Simulation summary

Compound & Space group & Case & Method & Result & expt. \\
\hline
C40 TaSi2 & P6422 & - & Eliashberg theory (on r2SCAN's linear response, with PBEsol's spin-orbit correction) & r2SCAN electronic specific heat coefficient γ, including any spin-orbit correction 3.15 mJ/(mol K²); anisotropic Migdal–Eliashberg critical temperature Tc (r²SCAN, SOC-corrected where applicable) 0.5 K; EPC constant λ 0.40; Tc (iso. Eliashberg, r2SCAN, incl. any SOC correction) 0.4 K; clean-limit λL (r2SCAN, SOC-corrected where applicable) 64 nm; clean-limit coherence length (r2SCAN, with any SOC correction) 1100 nm & Sommerfeld coefficient = 3.21 mJ/(mol K²) (low-temperature specific heat) \\
α-ThSi2-type LaSi2 & I41/amd & - & r2SCAN with the coupling to phonons & r2SCAN electronic specific heat coefficient γ, including any spin-orbit correction 4.85 mJ/(mol K²) & Sommerfeld coefficient = 6 mJ/(mol K²) (ThSi2 type, polycrystal) \\
In & Fm-3m & spin-orbit: if heavy & r2SCAN with the coupling to phonons & r2SCAN electronic specific heat coefficient γ, including any spin-orbit correction 2.62 mJ/(mol K²) & In (I4/mmm): Sommerfeld coefficient = 1.672 mJ/(mol K²) \\
ε-FeSi-type NiSi & - & - & r2SCAN with the coupling to phonons & r2SCAN electronic specific heat coefficient γ, including any spin-orbit correction 1.61 mJ/(mol K²) & NiSi (Pnma): Sommerfeld coefficient = 1.73 mJ/(mol K²) \\
YB2C2 & Pbam & spin-orbit: if heavy & r2SCAN with the coupling to phonons & r2SCAN electronic specific heat coefficient γ, including any spin-orbit correction 2.90 mJ/(mol K²) & YB2C2 (P4/mbm): Sommerfeld coefficient = 3.15 mJ/(mol K²) (below 1.6 K, by heat capacity, on a textured polycrystal) \\
Ti2AlC MAX phase & P63/mmc & - & r2SCAN with the coupling to phonons & r2SCAN electronic specific heat coefficient γ, including any spin-orbit correction 3.30 mJ/(mol K²) & Sommerfeld coefficient = 4.6 mJ/(mol K²) (MAX phase, low-temperature heat capacity) \\
LaIn3 & Pm-3m & spin-orbit: if heavy & r2SCAN with the coupling to phonons & r2SCAN electronic specific heat coefficient γ, including any spin-orbit correction 8.66 mJ/(mol K²) & Sommerfeld coefficient = 6.28 mJ/(mol K²) (AuCu3 type) \\
hexagonal MgB2 & - & spin-orbit: if heavy & r2SCAN with the coupling to phonons & r2SCAN electronic specific heat coefficient γ, including any spin-orbit correction 2.56 mJ/(mol K²) & Sommerfeld coefficient = 2.7 mJ/(mol K²) (normal state, from fields up to 16 T, specific heat) \\
cubic Laves phase LaAl2 & Fd-3m & - & r2SCAN with the coupling to phonons & r2SCAN electronic specific heat coefficient γ, including any spin-orbit correction 6.97 mJ/(mol K²) & Sommerfeld coefficient = 11.01 mJ/(mol K²) (cubic Laves, specific heat) \\
Sn4As3 & R-3m & - & Eliashberg theory (on r2SCAN's linear response, with PBEsol's spin-orbit correction) & r2SCAN electronic specific heat coefficient γ, including any spin-orbit correction 7.43 mJ/(mol K²); anisotropic Migdal–Eliashberg critical temperature Tc (r²SCAN, SOC-corrected where applicable) 1.0 K; EPC constant λ 0.51; isotropic Eliashberg Tc 0.9 K; clean-limit λL (r2SCAN, SOC-corrected where applicable) 49 nm; clean-limit coherence length (r2SCAN, with any SOC correction) 896 nm & Sommerfeld coefficient = 6.657 mJ/(mol K²) (in a structure assigned to a non-centrosymmetric group, from 0.37 to 2 K, by heat capacity, on a single crystal), superconducting temperature = 1.14 K (in a structure assigned to a non-centrosymmetric group, by heat capacity, on a single crystal) \\
Nb3Mo & Fm-3m & - & r2SCAN with the coupling to phonons & r2SCAN electronic specific heat coefficient γ, including any spin-orbit correction 18.14 mJ/(mol K²) & Nb0.75Mo0.25 (alloy, bcc, Im-3m): Sommerfeld coefficient = 4.52 mJ/(mol K²) \\
Ti3Cu2 & I4/mmm & - & r2SCAN with the coupling to phonons & r2SCAN electronic specific heat coefficient γ, including any spin-orbit correction 44.55 mJ/(mol K²) & Cu0.4Ti0.6 (alloy, amorphous): Sommerfeld coefficient = 4.79 mJ/(mol K²) (melt-spun ribbon, pulse calorimetry) \\